Computed values

[r²SCAN] cubic Ba2Ru3O9 (I23): normalized volume derivative of the magnetic moment, (V/M)(dM/dV) = 1.36, bulk modulus of elasticity = 95.4 GPa
[r²SCAN] monoclinic Sr2CaNbO6 (P21/c): normalized volume derivative of the magnetic moment, (V/M)(dM/dV) = 0.24, bulk modulus of elasticity = 116 GPa
[r²SCAN] orthorhombic CrRh5Ga4 (Pmmm): normalized volume derivative of the magnetic moment, (V/M)(dM/dV) = 1.01, bulk modulus of elasticity = 200 GPa
[r²SCAN] rhombohedral LaFe2Si (R-3m): normalized volume derivative of the magnetic moment, (V/M)(dM/dV) = 1.26, bulk modulus of elasticity = 90.9 GPa
[r²SCAN] tetragonal Sc3Co2Ga (P4/mmm): normalized volume derivative of the magnetic moment, (V/M)(dM/dV) = 1.34, bulk modulus of elasticity = 95.4 GPa
[r2SCAN+rVV10] tetragonal Y2Sb (I4/mmm): normalized volume derivative of the magnetic moment, (V/M)(dM/dV) = 3.12, bulk modulus of elasticity = 61.9 GPa
[r²SCAN] cubic Ni8N (Fm-3m): normalized volume derivative of the magnetic moment, (V/M)(dM/dV) = 2.09, bulk modulus of elasticity = 220 GPa
[r²SCAN] tetragonal Co2Ni (I4/mmm): normalized volume derivative of the magnetic moment, (V/M)(dM/dV) = 0.51, bulk modulus of elasticity = 209 GPa
[r²SCAN] hexagonal YCo4Si (P-6m2): normalized volume derivative of the magnetic moment, (V/M)(dM/dV) = 1.04, bulk modulus of elasticity = 148 GPa
[r²SCAN] monoclinic CaFeSi2 (P21/m): normalized volume derivative of the magnetic moment, (V/M)(dM/dV) = 2.25, bulk modulus of elasticity = 86.1 GPa
[r²SCAN] orthorhombic LaAg (Cmcm): normalized volume derivative of the magnetic moment, (V/M)(dM/dV) = 0.25, bulk modulus of elasticity = 48.3 GPa; vs measured: LaAg (Pm-3m): bulk modulus 48.9 GPa (270 K, from measured elastic constants)
[r²SCAN] Cu3NiCr8S16 (R3m): normalized volume derivative of the magnetic moment, (V/M)(dM/dV) = 0.64, bulk modulus of elasticity = 95.7 GPa
[r²SCAN] cubic Mg6CrS8 (Fm-3m): normalized volume derivative of the magnetic moment, (V/M)(dM/dV) = 0.66, bulk modulus of elasticity = 70.5 GPa
[r²SCAN] tetragonal La5Si4 (P41212): normalized volume derivative of the magnetic moment, (V/M)(dM/dV) = 1.48, bulk modulus of elasticity = 58.3 GPa
[r²SCAN] hexagonal Ba3Sr3Zn2In (P-62m): normalized volume derivative of the magnetic moment, (V/M)(dM/dV) = 0.19, bulk modulus of elasticity = 18.2 GPa
[r²SCAN] monoclinic Co4NiIr3 (C2/m): normalized volume derivative of the magnetic moment, (V/M)(dM/dV) = 0.79, bulk modulus of elasticity = 235 GPa
[r²SCAN] CoNi15 (P4/mmm): normalized volume derivative of the magnetic moment, (V/M)(dM/dV) = 0.56, bulk modulus of elasticity = 218 GPa
[r²SCAN] orthorhombic V3Ni2Rh3 (Immm): normalized volume derivative of the magnetic moment, (V/M)(dM/dV) = 4.55, bulk modulus of elasticity = 231 GPa
[r²SCAN] Sc6Co2Cu (Immm): normalized volume derivative of the magnetic moment, (V/M)(dM/dV) = 5.83, bulk modulus of elasticity = 74.3 GPa
[r²SCAN] orthorhombic V2Fe3Zn2 (Cmmm): normalized volume derivative of the magnetic moment, (V/M)(dM/dV) = 1.76, bulk modulus of elasticity = 116 GPa
[r²SCAN] tetragonal Mn2Pd8As (P4/mmm): normalized volume derivative of the magnetic moment, (V/M)(dM/dV) = 0.23, bulk modulus of elasticity = 159 GPa
[r²SCAN] tetragonal Y2ScIn (P4/mmm): normalized volume derivative of the magnetic moment, (V/M)(dM/dV) = 0.47
[r²SCAN] monoclinic Ba6Sr3Mg (P21/m): normalized volume derivative of the magnetic moment, (V/M)(dM/dV) = -0.02, bulk modulus of elasticity = 10.1 GPa
[r²SCAN] tetragonal MnCo8 (I4/mmm): normalized volume derivative of the magnetic moment, (V/M)(dM/dV) = 0.48, bulk modulus of elasticity = 191 GPa